Computed values

AlB2-type yttrium diboride (YB2)
functional: PET-OMAD-S (machine-learned potential)
min. optical phonon freq. at Γ (imag. as negative): 349.1 1/cm
orientation-averaged linear thermal expansion coefficient α$_{L}$(300 K): 7.389 10⁻⁶/K
CTE perpendicular to c at 300 K: 8.018 10⁻⁶/K
linear thermal expansion coefficient parallel to the c axis at 300 K: 6.131 10⁻⁶/K
macroscopic Grüneisen parameter at 300 K: 1.348
constant-pressure heat capacity (Cp) at 300 K: 54.54 J/(mol K)
observed: linear thermal expansion coefficient = 9.4 10⁻⁶/K (along a, 300 to 900 K), linear thermal expansion coefficient = 9.4 10⁻⁶/K (in the basal plane, 300 to 900 K), linear thermal expansion coefficient = 8.5 10⁻⁶/K (AlB2 type, along c, 293 to 873 K)

Li$_{2}$AuSn (space group F-43m, no. 216), at 16 GPa
functional: PET-OMAD-S (machine-learned potential)
min. optical phonon freq. at Γ (imag. as negative): 173.4 1/cm
orientation-averaged linear thermal expansion coefficient α$_{L}$(300 K): 9.154 10⁻⁶/K
macroscopic Grüneisen parameter at 300 K: 1.488
constant-pressure heat capacity (Cp) at 300 K: 86.72 J/(mol K)
entropy at 298.15 K: 111.36 J/(mol K)

RbSrBeF$_{5}$ (space group P3m1, no. 156)
functional: a learned potential, harmonic, on a structure that the potential relaxed and DFT didn't
first phononic band gap edge ratio from a machine-learned interatomic potential (upper/lower, 1 when there is no gap): 1.09
vibrational zero-point energy calculated with a machine learning force field: 54.7 meV per atom
vibrational contribution to the entropy at T = 298 K (ML potential): 221.6 J/(mol K)

YCoGa$_{5}$ (space group P4/mmm, no. 123), double counting: fixed, kelvin: 600
functional: PBEsol+DMFT at 600 K with a fixed double counting, paramagnetic
paramagnetic DMFT band gap: 0.0 eV
DMFT mass renormalization: 1.1
Sommerfeld constant per formula unit calculated within DMFT: 4.8 mJ/(mol K²)
largest long-lived local moment along one axis in paramagnetic DMFT: 0.1 μB
largest single-axis instantaneous local moment from dynamical mean-field theory: 1.37 μB
observed: YCoGa5 (P4/mmm): band gap = 0 eV (a metal, no gap), Sommerfeld coefficient = 6.643 mJ/(mol K²) (from the heat capacity, on a single crystal)

Pt$_{4}$SiH$_{2}$ (space group P4/mmm, no. 123), element: H, at: M
functional: a learned potential, harmonic, at constant volume, on a structure that the potential relaxed and DFT didn't
lattice specific heat C$_{v}$ at 298 K (harmonic phonons, ML potential): 142.8 J/(mol K)

magnesium hydroxychloride (Mg(OH)Cl) (space group P6$_{3}$mc, no. 186)
functional: r²SCAN+rVV10, harmonic
upper bound over lower bound of the lowest forbidden phonon frequency range (DFT-r2SCAN, 1 if there is none): 1.11
vibrational zero-point energy at the r²SCAN level: 118.6 meV per atom
vibrational contribution to the entropy at 298 K using the r²SCAN functional: 71.6 J/(mol K)
r²SCAN-calculated harmonic lattice heat capacity C$_{v}$ at 298 K: 70.0 J/(mol K)
observed: Mg(OH)Cl (phase not stated): standard entropy = 82.84 J/(mol K) (298 K), heat capacity = 74.1 J/(mol K) (298 K)

defect chalcopyrite CdIn2Se4 (space group I-4)
functional: PBEsol
orientation-averaged linear thermal expansion coefficient α$_{L}$(300 K): 9.329 10⁻⁶/K
macroscopic Grüneisen parameter at 300 K: 0.579
constant-pressure heat capacity (Cp) at 300 K: 168.70 J/(mol K)
entropy at 298.15 K: 291.90 J/(mol K)

InI (space group Cmcm), at 3 GPa
functional: PET-OMAD-S (machine-learned potential)
min. optical phonon freq. at Γ (imag. as negative): 34.80 1/cm
orientation-averaged linear thermal expansion coefficient α$_{L}$(300 K): 23.16 10⁻⁶/K
macroscopic Grüneisen parameter at 300 K: 1.891
constant-pressure heat capacity (Cp) at 300 K: 51.28 J/(mol K)
entropy at 298.15 K: 107.00 J/(mol K)
observed: InI (Cmcm) at ambient pressure: linear thermal expansion coefficient = 11 10⁻⁶/K (along a, 298 to 498 K, X-ray diffraction), heat capacity = 12.394 cal/(mol K) (298 K), standard entropy = 131.5 J/(mol K) (298 K)

LiRuO$_{2}$ (space group Pnnm, no. 58)
functional: PBEsol+DMFT at 600 K
magnetic-ion share of the DMFT DOS at the gap edge where that share is smaller (0 if gapless or if a wide band sets the gap): 0.0 %
electronic heat capacity coefficient by DMFT: 8.4 mJ/(mol K²)

HfAu$_{4}$ (space group P2$_{1}$/m, no. 11)
functional: PBEsol, harmonic, at constant volume
vibrational heat capacity at 298 K from PBEsol harmonic phonon calculations: 122.0 J/(mol K)

AlGa$_{3}$P$_{4}$ (space group P-43m, no. 215)
functional: PET-OMAD-S (machine-learned potential)
orientation-averaged linear thermal expansion coefficient α$_{L}$(300 K): 4.352 10⁻⁶/K
macroscopic Grüneisen parameter at 300 K: 0.585
constant-pressure heat capacity (Cp) at 300 K: 173.52 J/(mol K)
entropy at 298.15 K: 205.44 J/(mol K)

ScNiCu$_{3}$Ag (space group R3m, no. 160)
functional: PET-OMat, quasi-harmonic to first order, at constant pressure (on a structure that the potential relaxed and DFT didn't)
C$_{p}$ at 300 K (MLIP): 145.8 J/(mol K)

rhombohedral bismuth (Bi) (space group R-3m, no. 166)
functional: PBEsol
min. optical phonon freq. at Γ (imag. as negative): 65.84 1/cm
orientation-averaged linear thermal expansion coefficient α$_{L}$(300 K): 9.671 10⁻⁶/K
macroscopic Grüneisen parameter at 300 K: 0.902
constant-pressure heat capacity (Cp) at 300 K: 25.03 J/(mol K)
entropy at 298.15 K: 55.72 J/(mol K)
observed: linear thermal expansion coefficient = 13.3 10⁻⁶/K, Grüneisen parameter = 1.14 (298 K, from measured expansion, compressibility, heat capacity), heat capacity = 25.52 J/(mol K) (α-As type, 298 K), standard entropy = 56.7 J/(mol K) (298 K)

Li2IrGa (space group F-43m)
functional: PBEsol
min. optical phonon freq. at Γ (imag. as negative): 175.4 1/cm
orientation-averaged linear thermal expansion coefficient α$_{L}$(300 K): 12.42 10⁻⁶/K
macroscopic Grüneisen parameter at 300 K: 1.430
constant-pressure heat capacity (Cp) at 300 K: 87.76 J/(mol K)
entropy at 298.15 K: 107.00 J/(mol K)

tantalum nitride (TaN) (space group P6$_{3}$/mmc, no. 194)
functional: PBEsol
entropy at 298.15 K: 37.38 J/(mol K)
observed: TaN (phase not stated): standard entropy = 41.8 J/(mol K) (single crystal, 298 K)

wurtzite BeTe (space group P63mc)
functional: PBEsol
min. optical phonon freq. at Γ (imag. as negative): 65.59 1/cm
orientation-averaged linear thermal expansion coefficient α$_{L}$(300 K): 7.329 10⁻⁶/K
CTE perpendicular to c at 300 K: 7.407 10⁻⁶/K
linear thermal expansion coefficient parallel to the c axis at 300 K: 7.172 10⁻⁶/K
macroscopic Grüneisen parameter at 300 K: 0.855
constant-pressure heat capacity (Cp) at 300 K: 41.30 J/(mol K)
observed: BeTe (zinc blende, F-43m): linear thermal expansion coefficient = 7.66 10⁻⁶/K (300 K)

Li$_{3}$FeO$_{4}$ (space group Cmmm, no. 65)
functional: a learned potential, quasi-harmonic to first order, at constant pressure, on a structure that the potential relaxed and DFT didn't
C$_{p}$ at 300 K (MLIP): 152.0 J/(mol K)

Ra$_{3}$SnO$_{4}$(O$_{2}$) (space group Cmmm, no. 65)
functional: PBEsol, harmonic
edge ratio ν$_{high}$/ν$_{low}$ of the lowest-frequency vibrational band gap calculated with PBEsol (1 if no gap opens): 1.59
zero-point vibrational energy calculated with PBEsol: 44.7 meV per atom
PBEsol vibrational entropy S$_{vib}$ at 298 K: 309 J/(mol K)
vibrational heat capacity at 298 K from PBEsol harmonic phonon calculations: 216 J/(mol K)

La$_{6}$AlInN$_{2}$ (space group Fm-3m, no. 225)
functional: PBEsol
orientation-averaged linear thermal expansion coefficient α$_{L}$(300 K): 7.753 10⁻⁶/K
macroscopic Grüneisen parameter at 300 K: 1.075
constant-pressure heat capacity (Cp) at 300 K: 242.1 J/(mol K)
entropy at 298.15 K: 400.6 J/(mol K)

BaRh2Ge2 (space group I4/mmm)
functional: PBEsol, harmonic
edge ratio ν$_{high}$/ν$_{low}$ of the lowest-frequency vibrational band gap calculated with PBEsol (1 if no gap opens): 1.25
zero-point vibrational energy calculated with PBEsol: 29.5 meV per atom
PBEsol vibrational entropy S$_{vib}$ at 298 K: 176.5 J/(mol K)

orthorhombic zinc germanium nitride (ZnGeN2), element: Ge
functional: r²SCAN+rVV10, harmonic, at constant volume
r²SCAN-calculated harmonic lattice heat capacity C$_{v}$ at 298 K: 70.0 J/(mol K)

BeZnS$_{2}$ (space group P3m1, no. 156)
functional: PBEsol
constant-pressure heat capacity (Cp) at 300 K: 82.96 J/(mol K)
entropy at 298.15 K: 90.08 J/(mol K)
static refractive index n(0) averaged over directions: 2.386

B2 TiRu
functional: PBEsol
orientation-averaged linear thermal expansion coefficient α$_{L}$(300 K): 6.379 10⁻⁶/K
macroscopic Grüneisen parameter at 300 K: 1.671
constant-pressure heat capacity (Cp) at 300 K: 46.16 J/(mol K)
entropy at 298.15 K: 52.34 J/(mol K)

dolomite CaMgC2O6 (space group R-3)
functional: PET-OMAD-S (machine-learned potential)
orientation-averaged linear thermal expansion coefficient α$_{L}$(300 K): 8.758 10⁻⁶/K
macroscopic Grüneisen parameter at 300 K: 0.942
constant-pressure heat capacity (Cp) at 300 K: 158.1 J/(mol K)
entropy at 298.15 K: 160.5 J/(mol K)
observed: linear thermal expansion coefficient = 10.3 10⁻⁶/K (dolomite, 293 to 473 K), Grüneisen parameter = 1.06 (dolomite, 298 K), heat capacity = 162 J/(mol K) (dolomite, 293 K), standard entropy = 154.89 J/(mol K) (dolomite, 298 K)